hexagonal Mn₃Sn [P6₃/mmc] by r2SCAN meta-GGA -> volume 16.6 Å3/atom; vs experimental value: volume = 15.77 Å³/atom (diffraction)
Nb2GaC MAX phase [P63/mmc], -0.5% uniaxial strain along [0001] by r2SCAN meta-GGA -> N(E) within ~0.2 eV of E_F 0.423 states/eV per atom, ΔE vs. the undeformed cell 0.232 meV atom⁻¹, σ (uniaxial, tension positive) -0.972 GPa
trigonal Ba₃Fe₂O₉Ti [P3̄m1] by HSE06 hybrid DFT -> calculated smallest direct band-gap energy E_g,dir 1.71 eV
PbS(110) grown on Bi₂Sn₂O₇(110) by r2SCAN+rVV10 with HSE06 band edges -> valence band lineup (PbS measured from Bi₂Sn₂O₇) 2.80 eV
monoclinic CrHfNaS₄ [P2/m] by r2SCAN meta-GGA -> density of states effective mass for electrons 2.9 m₀, conduction-band effective DOS at 300 K 1.2e+20 per cm³, energy separation to the next conduction band of the same spin 0.00 eV, m_h* 0.86 m₀, density-of-states mass m_d* for holes 1.9 m₀, 300 K effective density of valence-band states N_V 6.4e+19 per cm³
monoclinic Co₃Na₄O₈Pa [C2/m] by HSE06 hybrid DFT -> size of the largest magnetic moment inside any cobalt atomic sphere 2.99 μB, size of the largest magnetic moment inside any oxygen atomic sphere 0.13 μB
cubic BaInO₃ [Pm3̄m] by r2SCAN meta-GGA -> net magnetization 0.15 T, spin polarization ratio at the Fermi level -100 %
orthorhombic Pb₂SSnTe₂ [Imm2] by GGA-PBEsol (remark: doubtful: it relaxed to a cell whose proportions differ from the given one's by over 8%) -> volume 30.0 Å3/atom
RbMg2Cd2As3 [R-3m] by r2SCAN+rVV10 -> energy above the convex hull 0.0 meV atom⁻¹, E_coh per atom 2.62 eV per atom, D_calc 4.65 g cm⁻³
rhombohedral Bi₈Cu₃LiTe₂ [R3m] by HSE06, intrinsic part, bands filled at 300 K -> HSE06 SHC 401 ħ/e S/cm, unconventional spin Hall conductivity (HSE06, spin polarisation along the spin flow) 637 ħ/e S/cm
orthorhombic Ru₆Sc₅V [Cmmm] by r2SCAN meta-GGA -> 3d orbital population per Sc atom (occupied states) 1.8, Sc 3d-band center vs. E_F (occupied states) -1.90 eV, 3d orbital population per V atom (occupied states) 3.7, V 3d-band center vs. E_F (occupied states) -2.08 eV, 4d orbital population per Ru atom (occupied states) 7.5, Ru 4d-band center vs. E_F (occupied states) -1.91 eV
monoclinic F₈In₂MoRb [C2/m] by HSE06 hybrid DFT -> calculated E_gap 2.36 eV
trigonal BaP₂S₈Ti [P3̄], ε_biax = +1.5% in the (0001) plane by r2SCAN meta-GGA (remark: doubtful) -> average electronic part of the relative permittivity 8.748, polarization-averaged long-wavelength refractive index 2.958
Nb, (111) slab, around 11 Å in thickness by r2SCAN meta-GGA -> N(E) within ~0.2 eV of E_F 0.785 states/eV per atom
UO3 [Pm-3m], holes by HSE06 with spin–orbit coupling -> (S²σ/τ)_max at T = 300 K 7.1 ×10¹⁰ W/(m K² s), (S²σ/τ)_max at T = 600 K 20 ×10¹⁰ W/(m K² s), (S²σ/τ)_max at T = 900 K 35 ×10¹⁰ W/(m K² s)
Fd-3m YIr2(100) on I4/mmm Ba4As2O(001) by r2SCAN+rVV10 (remark: this method failed a lab check: work of separation) -> W_sep 2.24 J/m^2
tetragonal GdO₄Pd₂ (112) [I4₁/a] by r2SCAN meta-GGA -> E_surf 1.61 J/m^2
monoclinic Pa₃RbS₆ [P2₁/m] by r2SCAN+rVV10 -> mean Bader effective charge Q_B of Rb 0.81 e, mean Bader effective charge Q_B of Pa 2.16 e, mean Bader effective charge Q_B of S -1.21 e
orthorhombic Na₈PoSb₂ [Immm] by r2SCAN+rVV10 -> electron effective mass m* 0.12 m₀
tetragonal GaInMgTe₄ [I4̄] by r2SCAN+rVV10 -> volume 33.3 Å3/atom
AgInₓAl₁₋ₓTe₂ (x = 0.9) [I4̄2d], substitutionally disordered alloy by HSE06 hybrid DFT -> calculated fundamental gap including spin–orbit effects 0.90 eV, calculated band gap bowing parameter 0.23 eV
Pb(111) on LaAlO3(10−10) (rhombohedral perovskite structure) by r2SCAN+rVV10 with HSE06 band edges -> Schottky barrier Φ_n 1.48 eV
monoclinic Ag₂PS₅ [Cm] by r2SCAN+rVV10 -> elastic stiffness C11 18.0 GPa, elastic stiffness C12 8.1 GPa, elastic stiffness C13 12.7 GPa, elastic stiffness C22 93.6 GPa, elastic stiffness C23 33.4 GPa, elastic stiffness C33 56.9 GPa
Mg2SnSiAs4 [I-4], interstitial H by r2SCAN+rVV10 with HSE06 band edges (remark: further charges may be stable) -> (-/+) CTL above the VBM 1.09 eV, (-/+) CTL below the CBM 0.80 eV